| Crystal | Space group | System | Functional | Remark | Result | expt. |
|---|---|---|---|---|---|---|
| CoPdZn₂ | P4/mmm | (110) slab, film thickness 8.2 Å | PBEsol+DMFT | - | electronic heat capacity coefficient γ 36.064 mJ/(mol K²) | - |
| PbTa₃S₆ | P6₃/mcm | - | r2SCAN meta-GGA | - | energy above hull 0.0 meV/atom; cohesive energy 5.63 eV/atom; states at Fermi level 0.26 per eV per atom; unenhanced Sommerfeld coefficient 6.2 mJ/(mol K²); density 7.17 g/cm³; formation energy with spin-orbit coupling -1.161 eV/atom | - |
| CoFe₇ | Fm-3m | with the lattice vectors of CoCu₇ | PBEsol+DMFT | - | electronic heat capacity coefficient γ 105.84 mJ/(mol K²) | - |
| tongbaite (trichromium dicarbide) (Cr3C2) | - | - | r2SCAN meta-GGA | - | vibrational entropy (50 K) 1.5 J/(mol K); vibrational entropy (100 K) 12.0 J/(mol K); vibrational entropy (200 K) 46.5 J/(mol K); vibrational entropy (298 K) 79.5 J/(mol K); vibrational entropy (600 K) 154.0 J/(mol K); vibrational entropy (1000 K) 214.5 J/(mol K) | standard entropy = 85.5 J/(mol K) (298 K, standard value quoted from the literature) |
| Ti₃MnFe₂ | P4/mmm | - | PBEsol+DMFT | - | electronic heat capacity coefficient γ 19.968 mJ/(mol K²) | - |
| L12 Ni₃Co | - | - | PBEsol+DMFT | - | electronic heat capacity coefficient γ 112.84 mJ/(mol K²) | - |
| TiNiPt₆ | P4/mmm | - | r²SCAN+DMFT at 600 K with a fixed double counting | - | magnetic ions' share of the states at the poorer edge of the gap by DMFT, taken as 0 if there is no gap or a wide band sets it 0.00 %; electronic heat capacity coefficient by DMFT 23.44 mJ/(mol K²) | - |
| Ba3ZrNb2O9 | P-3m1 | - | r2SCAN meta-GGA | - | isochoric heat capacity (50 K) 57 J/(mol K); isochoric heat capacity (100 K) 144 J/(mol K); isochoric heat capacity (200 K) 256 J/(mol K); isochoric heat capacity (298 K) 309 J/(mol K); isochoric heat capacity (600 K) 356 J/(mol K); isochoric heat capacity (1000 K) 368 J/(mol K) | - |
| RuPtCuAl6 | P4mm | - | PBEsol+DMFT | - | electronic heat capacity coefficient γ 8.208 mJ/(mol K²) | - |
| Mo₃Ir | Pm-3n | - | r2SCAN meta-GGA | - | energy above hull 75 meV/atom; cohesive energy 6.10 eV/atom; states at Fermi level 1.10 per eV per atom; unenhanced Sommerfeld coefficient 10.36 mJ/(mol K²); density 13.01 g/cm³; formation energy with spin-orbit coupling -0.106 eV/atom | - |
| Pd2PtSn | P4/mmm | - | PBEsol+DMFT | - | electronic heat capacity coefficient γ 1.828 mJ/(mol K²) | - |
| Zr₃PdPtAuZn₃ | P-6 | - | r2SCAN meta-GGA | - | energy above hull 7 meV/atom; cohesive energy 4.55 eV/atom; states at Fermi level 0.65 per eV per atom; unenhanced Sommerfeld coefficient 13.77 mJ/(mol K²); density 10.17 g/cm³; formation energy with spin-orbit coupling -0.702 eV/atom | - |
| HfFeNiSi₂ | I-4m2 | (100) slab, film thickness 5.5 Å | PBEsol+DMFT | - | electronic heat capacity coefficient γ 22.415 mJ/(mol K²) | - |
| Hf₆IrAs₂ | P-62m | - | r2SCAN meta-GGA | - | energy above hull 34 meV/atom; cohesive energy 6.51 eV/atom; states at Fermi level 0.51 per eV per atom; unenhanced Sommerfeld coefficient 10.89 mJ/(mol K²); density 13.49 g/cm³; formation energy with spin-orbit coupling -0.843 eV/atom | - |
| double perovskite La₂CoTiO₆ | - | - | r²SCAN+U | - | vibrational entropy (50 K) 15 J/(mol K); vibrational entropy (100 K) 56 J/(mol K); vibrational entropy (200 K) 145 J/(mol K); vibrational entropy (298 K) 219 J/(mol K); vibrational entropy (600 K) 374 J/(mol K); vibrational entropy (1000 K) 497 J/(mol K) | - |
| amorphous Ti59Ba41 oxide | - | - | r²SCAN+rVV10 | a learned potential made the glass | vibrational entropy at 300 K 2.72 k_B per atom; zero-point energy 64.4 meV/atom | - |
| SrAl₅ | P6/mmm | - | r2SCAN meta-GGA | - | energy above hull 63 meV/atom; cohesive energy 3.45 eV/atom; states at Fermi level 0.40 per eV per atom; unenhanced Sommerfeld coefficient 5.58 mJ/(mol K²); density 2.98 g/cm³ | - |
| V₂Al₃ | C2/m | - | PBEsol+DMFT | - | electronic heat capacity coefficient γ 5.560 mJ/(mol K²) | - |
| MgVO₃ | Cmcm | - | r²SCAN+U, quasi-harmonic to first order, at constant pressure, with the electrons' part, if any | - | heat capacity at constant pressure at 300 K by r2SCAN+U 89.5 J/(mol K) | - |
| CaRhCl₆ | R-3 | - | PBEsol+DMFT | - | electronic heat capacity coefficient γ 29.968 mJ/(mol K²) | - |
| VCo₂Pb | Fm-3m | - | PBEsol+DMFT | - | electronic heat capacity coefficient γ 50.16 mJ/(mol K²) | - |
| Nb₆W₅Al | Immm | - | r2SCAN meta-GGA | - | energy above hull 58 meV/atom; cohesive energy 6.91 eV/atom; states at Fermi level 0.57 per eV per atom; unenhanced Sommerfeld coefficient 16.0 mJ/(mol K²); density 12.35 g/cm³; formation energy with spin-orbit coupling -0.063 eV/atom | - |
| BaAuZn₂Ge | I4mm | - | r2SCAN meta-GGA | - | energy above hull 6 meV/atom; cohesive energy 2.97 eV/atom; states at Fermi level 0.33 per eV per atom; unenhanced Sommerfeld coefficient 3.90 mJ/(mol K²); density 8.10 g/cm³; formation energy with spin-orbit coupling -0.517 eV/atom | - |
| Fe₄RuRh₁₅ | P4/mmm | - | r2SCAN meta-GGA | - | energy above hull 19 meV/atom; cohesive energy 5.41 eV/atom; states at Fermi level 0.85 per eV per atom; unenhanced Sommerfeld coefficient 40.0 mJ/(mol K²); density 11.48 g/cm³ | - |
| Rb₆NbP₄ | P6₃mc | - | r²SCAN+rVV10 | - | energy above hull 34 meV/atom; cohesive energy 2.90 eV/atom; states at Fermi level 1.00 per eV per atom; unenhanced Sommerfeld coefficient 25.9 mJ/(mol K²); density 3.08 g/cm³ | - |
| a-Y₀.₃₈Al₀.₃₄Hf₀.₂₈O₀.₇₅N₀.₅₉ | - | - | r²SCAN+rVV10 | a learned potential made the glass | vibrational entropy at 300 K 2.26 k_B per atom; zero-point energy 72.0 meV/atom | - |
| Pt₄Al₃Sn₅ | P-43m | - | r2SCAN meta-GGA | - | mean linear thermal expansion coefficient at 300 K 10.31 10⁻⁶/K; mean Grüneisen parameter at 300 K 1.970; heat capacity at constant pressure at 300 K 292.6 J/(mol K); entropy at 298.15 K 440.4 J/(mol K) | - |
| Mg₂Ni₂PtZn₅ | P4/mbm | - | r2SCAN meta-GGA | - | energy above hull 87 meV/atom; cohesive energy 2.88 eV/atom; states at Fermi level 0.29 per eV per atom; unenhanced Sommerfeld coefficient 6.9 mJ/(mol K²); density 8.01 g/cm³; formation energy with spin-orbit coupling -0.299 eV/atom | - |
| Hf₃Co₂Pd | P4/mmm | - | r2SCAN meta-GGA | - | energy above hull 36 meV/atom; cohesive energy 5.91 eV/atom; states at Fermi level 0.61 per eV per atom; unenhanced Sommerfeld coefficient 8.70 mJ/(mol K²); density 12.63 g/cm³; formation energy with spin-orbit coupling -0.474 eV/atom | - |
| lanthanum orthovanadate (LaVO₄) | I4₁/a | initialized in the I41/a phase | r2SCAN meta-GGA | - | lowest optical phonon at the zone centre (negative if imaginary) 106.3 cm⁻¹; mean linear thermal expansion coefficient at 300 K 6.960 10⁻⁶/K; mean Grüneisen parameter at 300 K 1.228; heat capacity at constant pressure at 300 K 114.12 J/(mol K); entropy at 298.15 K 122.52 J/(mol K) | LaVO4 (P21/c): linear thermal expansion coefficient = 9.74 10⁻⁶/K (303 to 1173 K, high-temperature powder XRD) |
| dicobalt carbide (Co₂C) | Pnnm | - | PBEsol+DMFT | - | electronic heat capacity coefficient γ 9.255 mJ/(mol K²) | - |
| SrZnO | P4/nmm | - | PET-MAD, harmonic, at constant volume, on a structure that the potential relaxed and DFT didn't | - | harmonic heat capacity at 298 K by a learned potential 69.3 J/(mol K) | - |